Simulation summary

ZnVSrF$_6$ (space group P312), (11$\bar{2}$0) slab, 5.4 Å thick film; GGA-PBEsol; surface electron affinity (EA): 2.83 eV
Hf2Co2Sn (space group P4/mbm); r²SCAN + spin-orbit coupling; magnetocrystalline anisotropy constant: -0.89 MJ/m³; magnetocrystalline energy: -0.23 meV per magnetic atom
protoenstatite (magnesium metasilicate), calculated at 600 K; r²SCAN; a-axis phonon thermal conductivity κ$_{ph}$: 2.1 W/m·K; b-axis lattice thermal conductivity: 2.3 W/m·K; c-axis lattice thermal conductivity: 5.0 W/m·K
BiInO3 (space group R3c), electrons; HSE06 + spin-orbit coupling; maximum PF/τ at 300 K: 14 ×10¹⁰ W/(m K² s); maximum PF/τ at 600 K: 30 ×10¹⁰ W/(m K² s); maximum PF/τ at 900 K: 36 ×10¹⁰ W/(m K² s)
ordered Ga$_{0.5}$Al$_{0.5}$N (space group P3m1), holes; HSE06 + spin-orbit coupling; S (300 K, doping 1e+18 cm⁻³): 617 uV/K; S (300 K, doping 1e+19 cm⁻³): 419 uV/K; S (300 K, doping 1e+20 cm⁻³): 228 uV/K; S (300 K, doping 1e+21 cm⁻³): 88 uV/K
Cu$_2$YSr$_2$O$_6$ (space group I4/mmm); r²SCAN; maximum local magnetic moment: 0.65 Bohr magnetons; magnetization: 0.00 T; magnitude of the spin polarization at the Fermi level: 0.00 %; energy advantage of parallel spin alignment over the best alternative arrangement: -52.2 meV per magnetic atom
PbTiSr$_2$O$_6$ (space group R$\bar{3}$); GW (G0W0 from r²SCAN); calculated band gap: 3.22 eV
Ga$_3$ScZn$_2$O$_8$ (space group R$\bar{3}$m); HSE; frequency of the lowest Γ-point optical mode (negative values denote imaginary frequencies): 126.3 cm^-1
D03 LaMg$_3$; GGA-PBEsol; volume: 25.6 Å³/atom; vs observed: volume = 26.29 Å³/atom (diffraction)
Ga$_4$SrBaO$_8$ (space group Imm2), holes; r²SCAN + spin-orbit coupling (remark: The holes are so heavy that they may hop rather than move in bands, which the calculation assumes); maximum PF/τ at 300 K: 11 ×10¹⁰ W/(m K² s); maximum PF/τ at 600 K: 12 ×10¹⁰ W/(m K² s); maximum PF/τ at 900 K: 12 ×10¹⁰ W/(m K² s)
Cd$_2$Eu (space group Imma); GGA-PBEsol; length of lattice vector a: 5.024 Å; lattice parameter b: 6.850 Å; lattice parameter c: 8.697 Å; density: 8.362 g/cc; average nearest-neighbor distance ⟨d$_{NN}$⟩: 3.054 Å
RhHo (space group Pm$\bar{3}$m), (110) slab, RhHo termination above RhHo; r²SCAN; mean in-plane tensile surface stress: 2.5 N/m
CsNaBa$_{2}$Cl$_{6}$ (space group R3); r²SCAN+rVV10; shortest Na–Cl bond length: 2.88 Å; shortest Ba–Cl bond length: 3.00 Å; shortest Cs–Cl bond length: 3.32 Å
ZnMoO4 (space group P2/c); r²SCAN+U+rVV10; compression modulus: 159 GPa
CaSiP$_2$O$_8$ (space group C2/m), (11$\bar{2}$) slab, O termination above O, from the bulk band edges; HSE; surface electron affinity (EA): 1.45 eV
scheelite strontium tungstate (space group I4$_1$/a); r²SCAN; VRH shear modulus G: 35.56 GPa; Young's modulus (Voigt–Reuss–Hill average): 91.96 GPa; C11: 126.4 GPa; C12: 63.54 GPa; C13: 45.45 GPa; C33: 110.0 GPa
C$_{22}$H$_{24}$N$_2$O$_{18}$ (space group P$\bar{1}$); r²SCAN+rVV10; conduction-band effective mass: 4.50 mₑ
film of NiSi$_2$(111) on BaAg$_5$(0001); r²SCAN+rVV10; work of separation: 1.96 J m-2; minimum distance across the interface d$_{min}$: 2.50 Å; Φ(NiSi$_2$) − Φ(BaAg$_5$): 0.52 eV
CaSnB$_2$O$_6$ (space group R$\bar{3}$), calculated at 600 K; r²SCAN; median mean free path of heat carriers: 21 nm; median group velocity v$_g$ of the heat carriers: 3.5 km/s; median phonon scattering time for heat-carrying modes: 5.1 ps
KTaO$_3$/SrZr$_x$Ge$_{1-x}$O$_3$ (x = 0.25) heterojunction, pseudomorphic on SrZr$_{0.25}$Ge$_{0.75}$O$_3$(001); a dielectric-dependent hybrid + spin-orbit coupling (remark: this method failed a lab check: barrier for electrons); CBO (SrZr$_{0.25}$Ge$_{0.75}$O$_3$ − KTaO$_3$): 1.088 eV
PuAgCsSeS$_2$ (space group P2$_1$/m); r²SCAN+rVV10; charge-current spin polarization P$_j$: 45 %
MoYN$_3$ (space group Cmcm), calculated at 600 K; r²SCAN; phonon thermal conductivity: 6.9 W/m·K; isotope-pure lattice thermal conductivity (LTC): 6.9 W/m·K; lattice contribution to the thermal conductivity with 100 nm grains: 5.1 W/m·K; thermal diffusivity of the lattice: 2.5 mm²/s; volumetric heat capacity at constant volume: 2.79 MJ/(m³ K); anharmonic linewidth/frequency (heat-capacity-weighted, %): 3.1
Ag4Hg3Sn2Se9 (space group P1); r²SCAN+rVV10; second-order elastic constant C$_{11}$: 58.2 GPa; second-order elastic constant C$_{12}$: 25.6 GPa; second-order elastic constant C$_{13}$: 26.6 GPa; second-order elastic constant C$_{22}$: 45.8 GPa; second-order elastic constant C$_{23}$: 26.8 GPa; second-order elastic constant C$_{33}$: 58.7 GPa
Be$_7$Cu$_4$Ni (space group R$\bar{3}$m); r²SCAN; density: 5.68 g/cc; E$_{coh}$ per atom: 4.04 eV atom⁻¹; Fermi-level density of states: 0.313 per eV per atom